Simulation summary

Q: What does DFT (r2SCAN) give for In3CoY3Ge2 [P-62m]?
A: The E_hull is 28 meV/atom, the cohesive energy of the solid is 4.22 eV atom⁻¹, the DOS at the Fermi level is 0.24 per eV per atom, the bare Sommerfeld coefficient is 5.04 mJ/(mol K²) and the crystal density is 6.99 g/cm3.

Q: What does DFT (r2SCAN) give for YAuAl2 [Cmcm]?
A: The E_hull is 16 meV/atom, the cohesive energy of the solid is 4.41 eV atom⁻¹, the DOS at the Fermi level is 0.26 per eV per atom, the bare Sommerfeld coefficient is 2.44 mJ/(mol K²), the crystal density is 7.31 g/cm3 and the DFT+SOC formation energy is -0.755 eV atom⁻¹.

Q: What does r²SCAN+rVV10 give for amorphous Si-La-O-N (cation ratio Si:La = 78:22, N/(N+O) = 0.16) (remark: a learned potential made the glass)?
A: The phonon entropy at 300 K is 1.90 k_B per atom and the zero-point energy per atom is 95.0 meV/atom.

Task: estimate the DFT (r2SCAN) result for Au8Ni4Sr [I4/mmm].
Answer: E_hull 72 meV/atom, cohesive energy of the solid 3.83 eV atom⁻¹, DOS at the Fermi level 0.55 per eV per atom, bare Sommerfeld coefficient 16.9 mJ/(mol K²), crystal density 14.54 g/cm3 and DFT+SOC formation energy -0.159 eV atom⁻¹

Q: What does DFT (r2SCAN) give for Fe2Pd3Pt3 [Pmmm]?
A: The E_hull is 5 meV/atom, the cohesive energy of the solid is 5.07 eV atom⁻¹, the DOS at the Fermi level is 0.62 per eV per atom, the bare Sommerfeld coefficient is 11.76 mJ/(mol K²), the crystal density is 14.51 g/cm3 and the DFT+SOC formation energy is -0.223 eV atom⁻¹.

Task: estimate the DFT (r2SCAN) result for Tl7Hg2 [P-3m1].
Answer: E_hull 6 meV/atom, cohesive energy of the solid 1.73 eV atom⁻¹, DOS at the Fermi level 0.39 per eV per atom, bare Sommerfeld coefficient 8.28 mJ/(mol K²), crystal density 11.51 g/cm3 and DFT+SOC formation energy 0.005 eV atom⁻¹

Q: What does PBEsol+DMFT give for NbTa2TiC4 [P4/mmm]?
A: The γel is 6.168 mJ/(mol K²).

In the lab, NbS2 (P63/mmc) shows a Sommerfeld coefficient of 18.39 mJ/(mol K²) (below 10 K, from the heat capacity, on a polycrystal).
Q: What does PBEsol+DMFT give for niobium disulfide (NbS2) [R-3m] (+2.4% (0001) biaxial strain)?
A: The γel is 6.171 mJ/(mol K²).

Experimentally, AlAs (F-43m) has a heat capacity of 45.8 J/(mol K) (zincblende, single crystal).
Task: estimate the r²SCAN, harmonic, at constant volume result for zincblende aluminum arsenide (AlAs) [F-43m].
Answer: lattice specific heat at 298 K in the harmonic approximation (r2SCAN) 43.8 J/(mol K)

Q: What does DFT (r2SCAN) give for Zn-substituted AuSn2 (4 of 16 Sn sites) (remark: it fails the test of stability)?
A: The volumetric change from elements to compound is 5.01 %, the formation energy is -0.115 eV/atom and the ΔE vs. competing phases is 0.061 eV/atom.

Task: estimate the DFT (r2SCAN) result for ErS2 [P21/c].
Answer: lattice vibrational entropy at 50 K 9.3 J/(mol K), lattice vibrational entropy at 100 K 29.7 J/(mol K), lattice vibrational entropy at 200 K 66.0 J/(mol K), lattice vibrational entropy at 298 K 92.1 J/(mol K), lattice vibrational entropy at 600 K 141.9 J/(mol K) and lattice vibrational entropy at 1000 K 179.7 J/(mol K)

Task: estimate the r²SCAN+U result for BaNiAtO6 [C2].
Answer: Cv(50 K) 36.9 J/(mol K), Cv(100 K) 79.2 J/(mol K), Cv(200 K) 140.4 J/(mol K), Cv(298 K) 174.6 J/(mol K), Cv(600 K) 208.8 J/(mol K) and Cv(1000 K) 218.7 J/(mol K)

Task: estimate the PBEsol+DMFT result for Cr3NbC4 [Pm-3m] (-3% (001) biaxial strain).
Answer: γel 28.008 mJ/(mol K²)

Task: estimate the PBEsol+DMFT result for NiCo3Rh2 [C2/m].
Answer: γel 71.28 mJ/(mol K²)

Q: What does DFT (r2SCAN) give for InRhLa [C2/m]?
A: The E_hull is 0.0 meV/atom, the cohesive energy of the solid is 4.76 eV atom⁻¹, the DOS at the Fermi level is 0.53 per eV per atom, the bare Sommerfeld coefficient is 3.72 mJ/(mol K²) and the crystal density is 8.20 g/cm3.

Task: estimate the PBEsol+DMFT result for Hf2TiTe6 [R-3].
Answer: γel 7.938 mJ/(mol K²)

Task: estimate the DFT (r2SCAN) result for InCuMg [F-43m].
Answer: minimum optical phonon frequency ω_min at the Γ point (imaginary modes negative) 154.0 1/cm, mean coefficient of linear thermal expansion at T = 300 K 16.92 ×10⁻⁶ K⁻¹, average Grüneisen parameter at 300 K 1.622, Cp at 300 K 73.92 J/(mol K) and S(298.15 K) 109.47 J/(mol K)

Q: What does DFT (r2SCAN) give for CdCu4Er [F-43m]?
A: The E_hull is 0.0 meV/atom, the DOS at the Fermi level is 0.44 per eV per atom, the bare Sommerfeld coefficient is 6.18 mJ/(mol K²) and the crystal density is 9.88 g/cm3.

Task: estimate the DFT (r2SCAN) result for Al2GaAs3 [Immm].
Answer: minimum optical phonon frequency ω_min at the Γ point (imaginary modes negative) 62.62 1/cm, mean coefficient of linear thermal expansion at T = 300 K 20.57 ×10⁻⁶ K⁻¹, average Grüneisen parameter at 300 K 2.462, Cp at 300 K 151.32 J/(mol K) and S(298.15 K) 225.54 J/(mol K)

Experiment gives BaO (Fm-3m) a standard entropy of 72 J/(mol K) (298.15 K).
Q: What does DFT (r2SCAN) give for barium oxide (BaO) [P63/mmc]?
A: The S(298.15 K) is 68.90 J/(mol K).

Q: What does r²SCAN+rVV10 give for SbTeSe3 [P21/m]?
A: The E_hull is 109 meV/atom, the cohesive energy of the solid is 2.72 eV atom⁻¹, the DOS at the Fermi level is 0.39 per eV per atom, the bare Sommerfeld coefficient is 4.60 mJ/(mol K²), the crystal density is 5.42 g/cm3 and the DFT+SOC formation energy is -0.039 eV atom⁻¹.

Q: What does r²SCAN+rVV10 give for AgPm7Cl12 [R-3]?
A: The E_hull is 93 meV/atom, the DOS at the Fermi level is 0.29 per eV per atom, the bare Sommerfeld coefficient is 13.4 mJ/(mol K²), the crystal density is 4.60 g/cm3 and the M_tot (excl. 4f) is 2.71 μB per formula unit.

Q: What does DFT (r2SCAN) give for InZnBa2 [P4/mmm]?
A: The E_hull is 61 meV/atom, the cohesive energy of the solid is 2.32 eV atom⁻¹, the DOS at the Fermi level is 0.71 per eV per atom, the bare Sommerfeld coefficient is 6.68 mJ/(mol K²) and the crystal density is 5.12 g/cm3.

Task: estimate the r²SCAN+rVV10 result for amorphous Ge–Te–Se (26 at.% Ge, 40 at.% Te and 34 at.% Se) (remark: a learned potential made the glass).
Answer: phonon entropy at 300 K 5.32 k_B per atom and zero-point energy per atom 24.1 meV/atom

Q: What does r²SCAN, harmonic give for Y7ScV8O32 [I-4]?
A: The first phonon band gap edge ratio from r2SCAN (upper/lower, 1 when there is no gap) is 1.41, the zero-point energy (ZPE) calculated with r2SCAN is 72.8 meV/atom and the S_vib(298 K, r2SCAN) is 864 J/(mol K).

Q: What does PBEsol+DMFT give for HfCo2Si2 [Fmmm]?
A: The γel is 7.580 mJ/(mol K²).

Q: What does DFT (r2SCAN) give for Ta5Mo3 [C2/m]?
A: The E_hull is 14 meV/atom, the cohesive energy of the solid is 7.24 eV atom⁻¹, the DOS at the Fermi level is 0.75 per eV per atom, the bare Sommerfeld coefficient is 14.24 mJ/(mol K²), the crystal density is 14.55 g/cm3 and the DFT+SOC formation energy is -0.162 eV atom⁻¹.

Q: What does r²SCAN, harmonic, at constant volume give for AuZr2C [P63/mmc]?
A: The lattice specific heat at 298 K in the harmonic approximation (r2SCAN) is 86.8 J/(mol K).

Experiment gives Cu9Mg2Ce (P63/mmc) a Sommerfeld coefficient of 160 mJ/(mol K²) (extrapolated to 0 K in the antiferromagnetic state, from the specific heat, on a single crystal).
Task: estimate the DFT (r2SCAN) result for Cu9Mg2Ce [P63/mmc].
Answer: E_hull 0.0 meV/atom, cohesive energy of the solid 3.68 eV atom⁻¹, DOS at the Fermi level 0.48 per eV per atom, bare Sommerfeld coefficient 13.7 mJ/(mol K²) and crystal density 7.25 g/cm3

Task: estimate the PBEsol+DMFT result for Al2Ru3W [P4/mmm] (+1% (100) biaxial strain).
Answer: γel 8.322 mJ/(mol K²)

Q: What does DFT (r2SCAN) give for magnesium iron hydride (Mg2FeH6) [Fm-3m]?
A: The Cv(50 K) is 8.1 J/(mol K), the Cv(100 K) is 37.8 J/(mol K), the Cv(200 K) is 77.4 J/(mol K), the Cv(298 K) is 104.4 J/(mol K), the Cv(600 K) is 157.5 J/(mol K) and the Cv(1000 K) is 190.8 J/(mol K).

Task: estimate the PBEsol+DMFT result for Hf3ZrCr2Mn6 [R3m].
Answer: γel 70.08 mJ/(mol K²)